Simulation summary

Calculations on Sr2Al3Ge [No. 25] with r2SCAN meta-GGA yield a ⟨ε2^inter⟩ (800–2500 nm) of 9.6.
Calculations on Ba2Sc2O5 [C2/m] with DFT (PBEsol) yield a mean atomic volume of 16.1 Å³ per atom.
With DFT (PBEsol), we obtain for UAsSe [No. 129] a mean atomic volume of 20.9 Å³ per atom. Experiment gives it a volume of 22.11 Å³/atom (diffraction).
Calculations on V5Cr4Fe [No. 123] with r2SCAN meta-GGA yield a CIE 1976 lightness of 78, a CIE a* of -2, a b* value of -4 and a C* (CIELAB color) of 4.
Calculations on a Bi-for-Sb substitution in NbSiSb [No. 129] (1 in 8) with optB88-vdW yield a density of states within about 0.4 eV of the Fermi energy of 0.242 states/eV per atom.
With HSE06 hybrid DFT, we obtain for Cs4PaNp3S12 [No. 229] a theoretical spin-resolved band gap (one channel) of 2.57 eV.
Calculations on Co3Rh2Pt2 [No. 12] with r2SCAN meta-GGA yield a main component Vzz of the EFG tensor at Rh of 1.17 ×10²¹ V/m² and a Rh quadrupolar asymmetry parameter ηQ of 0.69.
Calculations on a vacancy–C defect pair (V_N–C_N) in beta-silicon nitride [No. 176] with r2SCAN meta-GGA (remark: C_N–v_N(-4) may not be converged; at or just beyond a band edge in HSE06) yield an ε(3-/4-) − Ev of 5.34 eV.
With r2SCAN meta-GGA, we obtain for Nb2Cr3Mn [R-3m] a Nb 4d projected DOS at the Fermi level (states/eV per Nb atom) of 0.63, a Cr 3d projected DOS at the Fermi level (states/eV per Cr atom) of 0.63 and a Mn 3d projected DOS at the Fermi level (states/eV per Mn atom) of 0.67.
With HSE06 hybrid DFT, we obtain for NaGdFeH6 [No. 216] a theoretical smallest direct gap of 3.88 eV.
With r2SCAN meta-GGA, we obtain for a single antimony impurity atom in cubic scandium dodecaboride (remark: it replaces Sc; with a chemical potential of -2.95 eV for the replaced atom) a heat of solution with respect to the pure elemental solute of 4.15 eV.
Calculations on Ca2InAlF8 [No. 10] with HSE06 hybrid DFT yield a theoretical smallest direct gap of 3.58 eV and a theoretical E_gap with SO coupling of 3.12 eV.
With r2SCAN meta-GGA, we obtain for magnesium metaphosphate [No. 162] (remark: without LO-TO splitting) a highest phonon wavenumber at q = 0 (without LO–TO splitting) of 910 1/cm.
Calculations on the (0 1 0) face of La6ZnSi2 [No. 40] with r2SCAN meta-GGA yield an electron work function of 2.41 eV.
With r2SCAN meta-GGA, we obtain for NiPt3 [Cmmm] an interband ε2 at 3 eV of 10 and an interband ε2 at 5 eV of 4.9.
Calculations on TaAu5 [No. 12] with r2SCAN meta-GGA yield a R(450 nm) of 47 %, a R(550 nm) of 55 %, a R(633 nm) of 59 % and a R(650 nm) of 60 %.